Calculated properties

tetragonal ordered ZnTe₀.₅S₀.₅ (space group I-42d, #122), temperature: 300
functional: r²SCAN
lattice thermal conductivity in its best direction at 300 K by the Boltzmann equation in r2SCAN: 14.54 W/(m K)
mean lattice thermal conductivity with one isotope of each element at 300 K by the Boltzmann equation in r2SCAN: 15.26 W/(m K)
share of the heat-carrying phonons' scattering that is by four-phonon collisions at 300 K by the Boltzmann equation in r2SCAN: 18.9 %
free path beyond which half of the heat is carried at 300 K by the Boltzmann equation in r2SCAN: 220.1 nm
lattice thermal conductivity along a at 300 K by the Boltzmann equation in r2SCAN: 14.19 W/(m K)
lattice thermal conductivity along b at 300 K by the Boltzmann equation in r2SCAN: 14.19 W/(m K)

tetragonal SnAg₂MgS₄ (space group I-42m, #121)
functional: GGA-PBEsol
energy of formation: -0.54 eV per atom

half-Heusler NiTmSb
functional: HSE
remark: 4f levels left out
calculated band gap: 0.40 eV
expt.: band gap 0.26 eV (polycrystal, 97% dense, Arrhenius fit of the intrinsic resistivity above 750 K)

orthorhombic GaScSr₂O₅
functional: r²SCAN
remark: signs depend on the cell's orientation
electrons' part of the Pockels coefficient (r33): -0.22 pm/V
electrons' part of the Pockels coefficient (r13): 0.39 pm/V
electrons' part of the Pockels coefficient (r51): 0.38 pm/V
electrons' part of the Pockels coefficient (r42): 0.21 pm/V
electrons' part of the Pockels coefficient (r23): 0.20 pm/V

orthorhombic BiLi₄Rb₂Sb (space group Pmm2, #25)
functional: r²SCAN+rVV10 shifted to the HSE06 gap
refractive index at long wavelengths: 2.56
electronic permittivity: 6.58
refractive index at 589 nm: 3.14
birefringence at long wavelengths: 0.040
birefringence at 589 nm: 0.376
onset of direct absorption at 1 per μm: 1.64 eV

monoclinic OsSiTe (space group P2₁/c, #14)
functional: r²SCAN+rVV10
energy of formation: -0.06 eV per atom

orthorhombic AlCo₅Sc₆ (space group Immm, #71)
functional: r²SCAN
mean Bader basin volume (Sc): 11.1 Å³
mean Bader basin volume (Co): 21.4 Å³
mean Bader basin volume (Al): 23.2 Å³

GeSb2Te4 (space group Pbam)
functional: r²SCAN with spin–orbit coupling
remark: The undoped crystal's own electrons and holes change the coefficient by 10 μV/K or more up to 10¹⁸ per cm³ at 300 K, up to 10²⁰ at 600 K and up to 10²⁰ at 900 K, and the second set's often at heavier doping and lower temperature too. Those values, of which some even have their sign reversed, hang on the gap, and on giving electrons and holes the same relaxation time. r2SCAN usually makes a gap too narrow. HSE06 gives these bands a gap of 0.38 eV
undoped conductivity over relaxation time (300 K): 0.10 ×10¹⁸ per Ω m s
undoped conductivity over relaxation time (600 K): 1.6 ×10¹⁸ per Ω m s
undoped conductivity over relaxation time (900 K): 4.8 ×10¹⁸ per Ω m s

LiNi3O4 (space group P-1)
functional: r²SCAN
density: 5.90 g/cm³
energy above competing phases: 15 meV/atom
cohesive energy: 4.71 eV/atom
states at Fermi level: 0.07 per eV per atom

Ta3NbMn2 (space group P4/mmm)
functional: r²SCAN
states at Fermi level with spin-orbit coupling: 0.48 per eV per atom
cohesive energy with spin-orbit coupling: 5.94 eV/atom

monoclinic MgTiWP₃O₁₂ (space group Cc, #9)
functional: r²SCAN+U shifted to the HSE06 gap
calculated onset above band gap: 0.17 eV
onset of direct absorption at 10 per μm: 4.82 eV
direct absorption at 589 nm: 1.5 per μm
efficiency of an ideal solar cell 0.5 μm thick by direct absorption: 12.7 %

monoclinic Ni₆Fe₂Ge (space group C2/m, #12)
functional: r²SCAN with spin–orbit coupling
spin magnetisation: 1.11 T

orthorhombic W₂Ta₃C₅(0 1 0) (space group Immm, #71), 8.8 Å thick
functional: r²SCAN+SOC
remark: doubtful: it includes the strain energy of another functional's geometry
surface energy: 1.32 J/m²

trigonal CeAgRbF₆ (space group P312, #149)
functional: r²SCAN
elastic constant (C11): 32.8 GPa
elastic constant (C12): 25.8 GPa
elastic constant (C13): 17.4 GPa
elastic constant (C33): 17.7 GPa
elastic constant (C44): 10.7 GPa
elastic constant (C15): -2.6 GPa

orthorhombic RuAs (ruthenium arsenide) (space group Pnma, #62)
functional: r²SCAN
shear modulus: 85.3 GPa
Young's modulus: 222 GPa
Poisson ratio: 0.30
density: 9.60 g/cm³
hydrostatic bulk modulus: 187 GPa
universal anisotropy index: 0.17

Cs2Na2HfSe3S (space group P1)
functional: rev-vdW-DF2
mean electron mass: 0.44 electron masses

NiPu2O8 (space group C2/m)
functional: r²SCAN shifted to the HSE06 gap
refractive index at 589 nm (perpendicular to the ab plane): 2.14
refractive index at 589 nm (along b): 3.18
refractive index at 589 nm (along a): 3.27

orthorhombic CoCaGe₂ (space group Cmcm, #63)
functional: r²SCAN
elastic constant (C44): 42.6 GPa
elastic constant (C55): 78.6 GPa
elastic constant (C66): 31.5 GPa

orthorhombic Ga₄CoSc (space group Cmcm, #63)
functional: r²SCAN
field gradient Vzz (Sc): 2.36 ×10²¹ V/m²
field gradient's asymmetry (Sc): 0.23
quadrupole coupling size (Sc): 12.6 MHz
highest NQR line (Sc): 2.68 MHz
field gradient Vzz (Co): 2.74 ×10²¹ V/m²
field gradient's asymmetry (Co): 0.35

RhIrPd (space group Pmmn)
functional: r²SCAN
colour CIELAB (L*): 92
colour CIELAB (a*): -1
colour CIELAB (b*): 3
colour CIELAB (C*): 3

tetragonal AgBO₂ (silver metaborate) (space group I-42d, #122)
functional: r²SCAN
energy above hull: 133 meV/atom
cohesive energy: 5.24 eV/atom
density: 6.79 g/cm³

Co2NbGa (space group Fm-3m), (100) surface, ending in 2 Co over NbGa
functional: r²SCAN
work function: 4.27 eV

Y2PdPt (space group P4/mmm)
functional: r²SCAN
reflectance (450 nm): 35 %
reflectance (550 nm): 46 %
reflectance (633 nm): 54 %
reflectance (650 nm): 56 %

rhombohedral PmMo₃B₄O₁₂ (space group R32, #155)
functional: r²SCAN+U shifted to the HSE06 gap
refractive index at long wavelengths: 1.96
electronic permittivity: 3.85
refractive index at 589 nm: 2.01
birefringence at long wavelengths: 0.073
birefringence at 589 nm: 0.079
Abbe number: 30

monoclinic La₄CSeS₂ (space group P2/m, #10)
functional: r²SCAN+rVV10
unscreened plasma energy of free electrons: 3.14 eV
least unscreened plasma energy over polarisations: 2.89 eV
lowest plasmon: 11.72 eV
sunlight absorbed by an opaque piece: 62 %
daylight through a 10 nm film: 72 %
width of hyperbolic range: 0.00 eV

monoclinic Sn₅MnCl₁₂ (space group C2/m, #12), recoil-free γ-ray resonance absorption by tin-119
functional: r²SCAN+rVV10
mean isomer shift against CaSnO3 or SnO2: 4.40 mm/s

half-Heusler PtTiGe, +2.4% biaxial strain parallel to (110), zero out-of-plane strain
functional: GGA-PBEsol
hole mass (harmonic mean over directions): 0.627 m_e
energy relative to the unstrained cell: 21.16 meV/atom
mean in-plane stress, positive in tension: 8.207 GPa

trigonal LaCaTlBr₆ (space group P-31c, #163)
functional: r²SCAN+rVV10 shifted to the HSE06 gap
refractive index at 589 nm (across c): 1.87
refractive index at 589 nm (along c): 1.85

tetragonal ordered In₀.₅Al₀.₅Bi(1 1 0) (space group I-42d, #122)
functional: r²SCAN
surface ionization energy: 4.39 eV

WMoTe2S2 (space group P-6m2), at 300 K
functional: r²SCAN+rVV10
median speed (heat carriers along the worst direction): 1.4 km/s
median lifetime (heat carriers along the worst direction): 110 ps

MgCdSe2 (space group P-4m2), F on Se's site, in the growth that favours it most
functional: r²SCAN+rVV10 with HSE06 band edges
remark: further charges may be stable
formation energy with Fermi level at valence band top (charge +1): -0.07 eV
formation energy with Fermi level at valence band top (charge -1): 3.75 eV

tetragonal GaCd₂AgSe₄ (space group I-4, #82)
functional: r²SCAN
mean electron mass: 0.09 electron masses